DFT results

r2SCAN with spin–orbit coupling predicts that electron carriers in huntite-type ErAl3B4O12 has a Seebeck coefficient at room temperature and a carrier concentration of 1e+18 cm⁻³ of -699 μV K⁻¹, a Seebeck coefficient at room temperature and a carrier concentration of 1e+19 cm⁻³ of -501 μV K⁻¹, a Seebeck coefficient at room temperature and a carrier concentration of 1e+20 cm⁻³ of -305 μV K⁻¹ and a Seebeck coefficient at room temperature and a carrier concentration of 1e+21 cm⁻³ of -122 μV K⁻¹. DFT-HSE06 predicts that the hexagonal Al3Cr(0001) surface in P63/mmc (4.5 Å film) has a magnetic moment per atom of 1.0 Bohr magnetons per atom. HSE06 with spin–orbit coupling predicts that electron carriers in cubic Sn2K2O3 has a Seebeck coefficient at 600 K and a carrier concentration of 1e+18 cm⁻³ of -615 μV K⁻¹, a Seebeck coefficient at 600 K and a carrier concentration of 1e+19 cm⁻³ of -418 μV K⁻¹, a Seebeck coefficient at 600 K and a carrier concentration of 1e+20 cm⁻³ of -234 μV K⁻¹ and a Seebeck coefficient at 600 K and a carrier concentration of 1e+21 cm⁻³ of -113 μV K⁻¹. DFT-r2SCAN gives SrCuO6I in P312 a unit-cell parameter a of 5.119 Å, a c lattice constant of 5.402 Å, a calculated density of 5.067 g/cm³, a ⟨d_NN⟩ of 1.965 Å and a minimum distance between any two atoms of 1.883 Å. DFT-r2SCAN gives monoclinic Au11CaGe in C2/m an imaginary dielectric function ε_2 (interband only) at 3 eV of 8.9 and an imaginary dielectric function ε_2 (interband only) at 5 eV of 5.2. DFT-PBEsol gives tetragonal MgRb2SiS4 in I-42m a lowest Γ-point phonon frequency excluding acoustic modes (imaginary reported as negative) of 56.15 cm^-1. DFT-PBEsol predicts that tetragonal IrTa7 in I4/mmm has a bulk modulus B of 231 GPa. r2SCAN+rVV10 predicts that hexagonal ZnTe in P6422 has a bulk modulus B of 57 GPa. In experiments on ZnTe (F-43m), the bulk modulus is 51 GPa. HSE06 with spin–orbit coupling predicts that electron carriers in rhombohedral YSc3B4O12 in R32 (remark: The electrons are so heavy that they may hop rather than move in bands, which the calculation assumes) has a largest ratio of power factor to scattering time at room temperature of 16 ×10¹⁰ W/(m K² s), a largest ratio of power factor to scattering time at 600 K of 20 ×10¹⁰ W/(m K² s) and a largest ratio of power factor to scattering time at 900 K of 19 ×10¹⁰ W/(m K² s). DFT-HSE06 predicts that rhombohedral Rh3La2Ge in R-3m (-4.5% biaxial strain in the (0001) plane) has a DOS within ~0.2 eV of E_F of 0.433 states/eV per atom, a ΔE vs. the undeformed cell of 51.59 meV/atom and an average in-plane normal stress (+ tensile, − compressive) of -10.76 GPa. r2SCAN+rVV10 with HSE06 band edges predicts that a Fm-3m calcium(110) contact on Pm-3m thallium bromide (110) (remark: this method failed a lab check: a barrier's change between two metals on one substrate) has a Schottky barrier height for electrons of -0.295 eV and a Schottky barrier height for holes of 2.15 eV. DFT-HSE06 gives trigonal Zn3Mg3S4Se2 in P3m1 a computed bandgap energy of 2.9 eV. SevenNet-l3i5 (machine-learned potential) gives eta-Sn4Au in Ccce (-1.6% biaxial strain in the (010) plane) a lowest Γ-point phonon frequency excluding acoustic modes (imaginary reported as negative) of 21.42 cm^-1. DFT-r2SCAN gives orthorhombic GaPtCe in Pnma a single-crystal elastic constant C11 of 123 GPa, a single-crystal elastic constant C12 of 69.0 GPa, a single-crystal elastic constant C13 of 78.0 GPa, a single-crystal elastic constant C22 of 161 GPa, a single-crystal elastic constant C23 of 99.0 GPa and a single-crystal elastic constant C33 of 146 GPa. DFT-r2SCAN gives tetragonal Ti2Am2O5S2 in I4/mmm a net magnetization of 0.83 T and a spin polarization at E_F of 100 %. r2SCAN+rVV10 predicts that monoclinic ReHg3F6 in C2/m has a magnetic moment on the rhenium atom of 0.91 μ_B. r2SCAN+rVV10 gives ZnIn2Te4 in I-4 a bulk modulus B of 32 GPa. DFT-r2SCAN predicts that O as an interstitial at the interface of NiSi2(001) on Si(001) (1.69×10¹⁴ per cm²) (remark: a lone dopant may differ; an idealized interface; this method failed its lab check) has an E(interstitial in Si interior) − E(main interface site) of 0.23 eV, an energy of an interstitial at the interface relative to the main interface site of 0.00 eV, an energy change on moving from the main interface site to an interstitial site in the interior of NiSi2 of 1.67 eV and a dopant energy on the Si sublattice deep inside NiSi2, relative to the primary interface site of 1.96 eV. DFT-r2SCAN gives monoclinic Au5Cu2La5 in C2/m an electric field gradient (EFG) V_zz at copper nuclei of 6.87 ×10²¹ V/m², an electric field gradient asymmetry η at the copper nucleus of 0.44, a modulus of the copper nuclear quadrupole coupling e²Qq/h of 36.6 MHz and a highest zero-field quadrupole resonance frequency of the Cu nuclei of 18.8 MHz. r2SCAN+rVV10 gives orthorhombic BaTe2O6 in Cmcm a magnetic moment per atom of 0.0 Bohr magnetons per atom. r2SCAN+U predicts that monoclinic CoZnAg2F6 in P21/c has a dE_g/dP of -3.0 meV/GPa, a computed dE_g/d ln V of 0.30 eV, a computed derivative of the smallest direct gap with respect to ln V of 0.30 eV, a volume scaling exponent of the magnetic moment of 0.00 and a hydrostatic bulk modulus of 99.3 GPa. DFT-PBEsol predicts that monoclinic SnCdLi2Te3Se in Cm (remark: doubtful) has a mean electronic dielectric constant ε_∞ of 8.083 and an orientationally averaged refractive index in the long-wavelength limit of 2.843. a learned potential predicts that amorphous Si63Y37 oxynitride with 16% N has a mass density (ρ) of 3.572 g/cm³, a number density of 74.942 atoms/nm³ and a coordination number averaged over all cations of 4.953. vdW-DF-C09 gives orthorhombic PdTiGe in Pnma a DOS within ~0.4 eV of E_F of 0.477 states/eV per atom.